Formula  Symmetry  System  Functional  Remark  Result  measured
ordered GaAs₀.₇₅Sb₀.₂₅  No. 121  -  PBEsol  -  density 5.394 g/cm³; mean distance to the nearest neighbour 2.476 Å; lattice constant a 5.778 Å; lattice constant c 11.54 Å; mean distance from the Ga site to its 4 nearest neighbours 2.502 Å  -
AuIn2  Fm-3m  -  PET-OMAD-S (machine-learned potential)  -  energy of formation -0.24 eV/atom  formation enthalpy = -18 kcal/mol (298.15 K)
Hf2ZrS6  R-3  sheet, 2 layers  PET-OMat-S+D3(BJ) (machine-learned potential)  -  cleavage energy 0.43 J/m2  -
ThO2  Pnma  -  r2SCAN, of the electrons alone, at long wavelengths  -  refractive index 2.237; birefringence 0.037  ThO2 (Fm-3m): refractive index = 2.2 (visible spectrum)
CdSr₂SbP  No. 36  -  r2SCAN+rVV10  -  energy of formation -1.06 eV/atom  -
BaGeSiH  No. 129  wavelength: 633, thickness: 10  r²SCAN  -  least plasma energy over polarisations 1.69 eV; reflectance at 633 nm 38 %; plasmonic quality −ε1/ε2 at 633 nm 0.00; lightness L* 66; redness a* 4; yellowness b* -5  -
AuCuGe2  P-3m1  -  PBE  -  volume 18.0 Å³/atom  -
ScRhSi2  Pnma  -  PBE  -  density 5.53 g/cm³; energy above competing phases -44 meV/atom; cohesive energy 5.66 eV/atom; states at Fermi level 0.18 per eV per atom  density = 5.62 g/cm³ (ordered YZn3 type, from lattice constants, X-ray diffraction)
Ru₂SrAs₂  No. 139  -  HSEsol  -  density 7.81 g/cm³; energy above competing phases -149 meV/atom  -
ZrVP  I4/mmm  -  r²SCAN  -  volume 15.5 Å³/atom  ZrVP (Pnma): volume = 15.39 Å³/atom (diffraction)
In₂La  No. 191  -  r²SCAN  -  density 7.21 g/cm³; energy above competing phases 16 meV/atom; cohesive energy 3.56 eV/atom; states at Fermi level 0.54 per eV per atom  -
Be₄NiCo  No. 123  -  r²SCAN  the magnetic order is undecided  largest atomic moment 0.23 μB; magnetisation 0.05 T; size of the spin polarisation at Fermi level 20 %; lead of parallel spins over the best other order 1.9 meV per magnetic atom  -
AlAsO₃  No. 148  -  r2SCAN+rVV10  -  energy of formation -2.34 eV/atom  -
K4Mn3Br12  I4/m  -  r²SCAN  -  volume 30.2 Å³/atom  -
B2 RuSc  No. 221  +1% (001) biaxial strain  PBEsol  doubtful: the k-mesh, or the interpolation on it, may be too coarse  phonon-limited resistivity at 300 K 8.5 μΩ cm  -
CsCu2S2  I4/mmm  wavelength: 1400, thickness: 10  r²SCAN  -  yellowness b* 30; chroma C* 33; share of sunlight that a flat surface absorbs 73 %; share of daylight that a film 10 nm thick passes 71 %; width of the hyperbolic range of photon energy 0.41 eV  -
NaSbP2S6  P21  -  r2SCAN+rVV10  -  volume 22.6 Å³/atom  -
TlSc₃N  No. 221  -  phonons alone in r2SCAN, at 300 K  -  mean free path of electrons at 300 K in r2SCAN 9.6 nm  -
ScOAt  Pmmn  -  r2SCAN+D4  -  net moment 0.00 μB/atom  -
MgS₂O₇  No. 2  -  r2SCAN+rVV10  without LO-TO splitting  top optical phonon 1374 cm-1  -
Be₂Ti₂CN₂  No. 166  -  r²SCAN  -  energy of formation -1.23 eV/atom  -
HgTl₂Sb₂Te₅  No. 160  -  HSE06  -  calculated least direct gap 0.62 eV  -
K₄Ta₃O₁₀H₂  No. 38  -  r²SCAN  -  net moment 0.00 μB/atom  -
Sc₂Co₃F₁₅  No. 12  -  PBEsol  -  largest atomic moment 2.88 μB; magnetisation 0.08 T; size of the spin polarisation at Fermi level 7 %; lead of parallel spins over the best other order -82 meV per magnetic atom  -